{"formula": "LaCu2SnN", "sg": "Cmcm", "xc": "r2SCAN", "unscreened plasma energy of free electrons [eV]": 4.29, "least unscreened plasma energy over polarisations [eV]": 2.43, "lowest plasmon [eV]": 13.42, "sunlight absorbed by an opaque piece [%]": 48, "daylight through a 10 nm film [%]": 31, "width of hyperbolic range [eV]": 0.22}
{"formula": "MnCo3C", "sg": "Pm-3m", "xc": "r2SCAN", "field gradient Vzz (Mn) [×10²¹ V/m²]": 0.00, "field gradient Vzz (Co) [×10²¹ V/m²]": -2.26, "field gradient's asymmetry (Co)": 0.00, "quadrupole coupling size (Co) [MHz]": 22.9, "highest NQR line (Co) [MHz]": 4.91, "field gradient Vzz (C) [×10²¹ V/m²]": 0.00}
{"formula": "WP2O7", "sg": "Pa-3", "xc": "r²SCAN+U", "energy above hull [meV/atom]": 38, "density [g/cm³]": 4.17}
{"formula": "IrSbXeF12", "sg": "Cc", "xc": "HSE06", "sizes of the largest moments within atomic spheres (Ir) [μB]": 0.91, "sizes of the largest moments within atomic spheres (F) [μB]": 0.19}
{"formula": "Ag2TcI6", "sg": "R-3", "case": "point defect Li_i^×, vs. pure elements, 36 atoms/cell", "xc": "r²SCAN+rVV10", "formation energy [eV]": -2.10}
{"formula": "SrAgAsO4", "sg": "Cmcm", "case": "electrons", "xc": "HSE06 with spin–orbit coupling", "Seebeck coefficient at 900 K (doping 1e+18 per cm³) [μV/K]": -515, "Seebeck coefficient at 900 K (doping 1e+19 per cm³) [μV/K]": -319, "Seebeck coefficient at 900 K (doping 1e+20 per cm³) [μV/K]": -141}
{"formula": "Rb3SbF6", "sg": "R3", "xc": "SevenNet-l3i5 (machine-learned potential)", "remark": "without LO-TO splitting", "highest zone-center phonon frequency [cm⁻¹]": 426}
{"formula": "InSb", "sg": "Cmcm", "case": "+1.5% shear strain between [010] and [100]", "xc": "MACE-MPA-0 (machine-learned potential)", "energy relative to the unstrained cell [meV/atom]": 0.276, "shear stress [GPa]": 0.200}
{"formula": "MnNi5", "sg": "Cmmm", "xc": "r2SCAN", "volume [Å³ per atom]": 11.0}
{"formula": "Ba2Bi2CuMgF14", "sg": "C2/c", "xc": "r2SCAN", "nearest neighbours (Cu–F) [Å]": 1.91, "nearest neighbours (Mg–F) [Å]": 1.91, "nearest neighbours (Bi–F) [Å]": 2.20, "nearest neighbours (Ba–F) [Å]": 2.64}
{"formula": "Rb2AuF6", "sg": "C2/m", "xc": "r2SCAN", "Neel temperature [K]": 2.9, "mean field temperature [K]": 6.2, "Curie Weiss temperature [K]": -7.1, "magnon bandwidth [meV]": 3.5, "fastest magnon speed [km/s]": 2.8, "slowest magnon speed [km/s]": 0.17}
{"formula": "BaPdScS3", "sg": "Cmcm", "xc": "r2SCAN", "mean Bader charge (Ba) [e]": 1.46, "mean Bader charge (Pd) [e]": 0.06, "mean Bader charge (Sc) [e]": 1.84, "mean Bader charge (S) [e]": -1.12}
{"formula": "SrMg2WN4", "sg": "Pmn21", "case": "holes", "xc": "HSE06 with spin–orbit coupling", "Seebeck coefficient at 600 K (doping 1e+18 per cm³) [μV/K]": 786, "Seebeck coefficient at 600 K (doping 1e+19 per cm³) [μV/K]": 588, "Seebeck coefficient at 600 K (doping 1e+20 per cm³) [μV/K]": 391, "Seebeck coefficient at 600 K (doping 1e+21 per cm³) [μV/K]": 202}
{"formula": "BiZrNbO6", "sg": "P-31c", "xc": "r²SCAN shifted to the HSE06 gap", "onset of direct absorption at 1 per μm [eV]": 3.58, "theoretical onset above band gap [eV]": 0.57, "onset of direct absorption at 10 per μm [eV]": 4.19, "direct absorption at 589 nm [per μm]": 0.00, "efficiency of an ideal solar cell 0.5 μm thick by direct absorption [%]": 0.8}
{"formula": "Cs2NaAcI6", "sg": "Fm-3m", "xc": "r²SCAN+rVV10", "volume [Å³ per atom]": 49.2}
{"formula": "C10H18Br2N4S2Sn", "sg": "P-1", "observed": "volume 11.75 Å³/atom (293 K, diffraction)", "xc": "rVV10", "volume [Å³ per atom]": 11.2}
{"formula": "(110)-oriented MnRh2Ga surface", "sg": "Fm-3m", "case": "8.4 Å thick layer", "xc": "LDA", "net magnetic moment [μB per atom]": 1.03}
{"formula": "Ga2AlTe3", "sg": "C2/m", "xc": "r²SCAN+rVV10", "shear modulus [GPa]": 13.9, "Young's modulus [GPa]": 34.6, "Poisson ratio": 0.25, "density [g/cm³]": 4.93, "hydrostatic bulk modulus [GPa]": 19.0, "universal anisotropy index": 2.9}
{"formula": "TlInZnSiTe4", "sg": "I222", "case": "+0.5% [100] uniaxial strain", "xc": "HSE06", "lattice constant a [Å]": 6.830, "lattice constant b [Å]": 8.496, "lattice constant c [Å]": 8.548, "density [g/cm³]": 6.181, "mean distance to the nearest neighbour [Å]": 2.773, "shortest distance from Zn to its first shell of neighbours [Å]": 2.696}
{"formula": "LaZn3Si", "sg": "I4mm", "case": "point defect Zn_Si^×, supercell of 25 atoms", "xc": "PBEsol", "density of states within about 0.4 eV of the Fermi level [states/eV per atom]": 0.367}
{"formula": "AcScPd2Ga2", "sg": "P-3m1", "xc": "r2SCAN", "formation energy [eV per atom]": -0.88}
{"formula": "K2Li2HfSe4", "sg": "C2/m", "xc": "r2SCAN", "remark": "doubtful", "mean electron effective mass [electron masses]": 0.48}
{"formula": "Zr2CO", "sg": "R-3m", "xc": "HSE06", "lowest optical phonon at the zone centre (negative if imaginary) [cm⁻¹]": 185.4}
{"formula": "SrIrP", "sg": "P2_13", "xc": "r2SCAN", "nearest neighbours (Ir–P) [Å]": 2.28, "nearest neighbours (Sr–P) [Å]": 3.09}
{"formula": "Na2CoFeF8", "sg": "Cmmm", "xc": "r²SCAN+U shifted to the HSE06 gap", "onset of direct absorption at 1 per μm [eV]": 4.71, "theoretical onset above band gap [eV]": 1.09, "onset of direct absorption at 10 per μm [eV]": 5.02, "direct absorption at 589 nm [per μm]": 0.00, "efficiency of an ideal solar cell 0.5 μm thick by direct absorption [%]": 0.1}
{"formula": "MnFe6Ga", "sg": "P-6m2", "xc": "r2SCAN", "magnetisation [T]": 1.22, "spin polarisation at Fermi level [%]": -50}
{"formula": "MgCN2 (magnesium cyanamide)", "sg": "P6_3/mmc", "case": "point defect V_N", "xc": "DD-RSH-CAM", "transition level above valence band (-2/-3) [eV]": 6.15, "transition level below conduction band (-2/-3) [eV]": 0.46}
{"formula": "Gd5Tc2O12", "sg": "C2/m", "xc": "HSE06", "theoretical least direct gap [eV]": 1.28}
{"formula": "Ir2SnPb3", "sg": "Pn-3m", "xc": "optB88-vdW", "volume [Å³ per atom]": 24.9}
{"formula": "Mg4Cd3O7", "sg": "I4/mmm", "case": "in the unit cell of Mg4Zn3O7", "xc": "r2SCAN", "theoretical smallest direct gap [eV]": 2.306}
{"formula": "ScMg2Ag", "sg": "F-43m", "xc": "r2SCAN", "permittivity at 633 nm (ε1)": -2.4, "permittivity at 633 nm (ε2)": 13}
{"formula": "TaNb2Mn9", "sg": "R-3m", "xc": "r2SCAN", "electrons per atom (filled shells, Ta 5d)": 4.1, "band centre from the Fermi level (filled shells, Ta 5d) [eV]": -2.09, "electrons per atom (filled shells, Nb 4d)": 4.4, "band centre from the Fermi level (filled shells, Nb 4d) [eV]": -2.12, "electrons per atom (filled shells, Mn 3d)": 5.7, "band centre from the Fermi level (filled shells, Mn 3d) [eV]": -2.92}